Simulation summary

triclinic C20H16MnN6O10 (P-1, no. 2); r²SCAN+rVV10; elastic constant (C45) -4.0 GPa; elastic constant (C46) -7.8 GPa; elastic constant (C56) 1.8 GPa
orthorhombic FeK3O4 (Pnma, no. 62); r²SCAN+U shifted to the HSE06 gap; calculated onset above band gap 0.06 eV; onset of direct absorption at 10 per μm 3.17 eV; direct absorption at 589 nm 0.91 per μm; efficiency of an ideal solar cell 0.5 μm thick by direct absorption 18.1 %
cubic Fr2I6NaYb (Fm-3m, no. 225); r²SCAN+rVV10; nearest neighbours (Yb–I) 2.98 Å; nearest neighbours (Na–I) 3.06 Å; nearest neighbours (Fr–I) 4.27 Å
monoclinic Ac2BiK3Se6 (C2/m, no. 12); r²SCAN+rVV10; volume 32.6 Å³ per atom
monoclinic AuFeO3 (C2/m, no. 12); r²SCAN+U; sizes of spin moments (with spin-orbit coupling, Fe) 3.81 μB
rhombohedral CrLuO6Sr3 (R-3c, no. 167); r²SCAN+U; Neel temperature 9.2 K; mean field temperature 25 K; Curie Weiss temperature -29 K; magnon bandwidth 4.5 meV; fastest magnon speed 3.6 km/s; slowest magnon speed 0.74 km/s
monoclinic Li2Se4SiZn (Pc, no. 7); r²SCAN shifted to the HSE06 gap; onset of direct absorption at 1 per μm 3.89 eV; calculated onset above band gap 0.13 eV; onset of direct absorption at 10 per μm 4.20 eV; direct absorption at 589 nm 0.00 per μm; efficiency of an ideal solar cell 0.5 μm thick by direct absorption 0.1 %
P42/mnm SnO2(101) covered by P3121 GeO2(10-10); r²SCAN+rVV10 with HSE06 band edges; valence offset (film less substrate) 0.103 eV; conduction offset (film less substrate) 2.68 eV
Mg4CdTe5 (R3m); r²SCAN; hole mass (harmonic mean over directions) 0.429 m_e
HgZn2Te3 (Cc); r²SCAN and r²SCAN+rVV10; refractive indices for light polarised (at θ = 39° from z and φ = 180° from x) 3.030; refractive indices for light polarised (along b) 3.049; refractive indices for light polarised (at θ = 51° from z and φ = 0° from x) 3.069
baddeleyite-type TiO2 (P21/c); r²SCANh; calculated least direct gap 3.68 eV; density 4.61 g/cm³; energy above competing phases 47 meV/atom [lab value: density = 4.72 g/cm³ (akaogiite); TiO2 (anatase, I41/amd): smallest direct gap = 3.5 eV]
rhombohedral CaCs3I8In3 (R-3m, no. 166); r²SCAN+rVV10; energy above hull 75 meV/atom; cohesive energy 2.84 eV/atom; density 3.97 g/cm³; formation energy with spin-orbit coupling -1.218 eV/atom
amorphous Hf0.78Y0.15Zr0.07O1.925; r²SCAN+rVV10 (remark: a learned potential made the glass); density 8.34 g/cm³
rhombohedral Br8GeRb6 (R-3, no. 148); r²SCAN+rVV10; mean Bader charge (Rb) 0.84 e; mean Bader charge (Ge) 1.01 e; mean Bader charge (Br) -0.76 e
tetragonal F5LiU (I41/a, no. 88); r²SCAN+U; energy above hull 0.0 meV/atom; density 6.28 g/cm³
cubic PbTe4Zn3 (P-43m, no. 215); r²SCAN; density 5.741 g/cm³; mean distance to the nearest neighbour 2.744 Å; lattice constant a 6.417 Å; mean distance from Zn to its 4 nearest neighbours 2.700 Å; mean distance from Pb to its 4 nearest neighbours 3.054 Å
orthorhombic PdSn4 (Ccce, no. 68); r²SCAN; bulk modulus 64 GPa [lab value: bulk modulus = 89 GPa (powder)]
monoclinic Li3NaNiO6Te (C2, no. 5); r²SCAN+U; sizes of spin moments (with spin-orbit coupling, Ni) 1.69 μB
monoclinic BrCa3ClS2 (Cm, no. 8); HSE (remark: doubtful); hole mass (harmonic mean over directions) 1.289 m_e
hafnon (HfO4Si), H_i-B_Si; r²SCAN; metastable transition level above valence band (0/-1) 5.89 eV; metastable transition level above valence band (-1/-2) 3.81 eV
Ba(OCN)I (Pnma); r²SCAN (remark: without LO-TO splitting); top optical phonon 2278 cm⁻¹
Ni2Mn3Fe(PO4)6 (P1); r²SCAN+U; volume 11.6 Å³ per atom
double perovskite Ca2INaO6, O_i; r²SCAN with HSE06 band edges; emission width at 300 K (electron capture at charge +1) 0.68 eV
tetragonal NbSbSi (P4/nmm, no. 129); HSE; lowest optical phonon at the zone centre (negative if imaginary) 113.7 cm⁻¹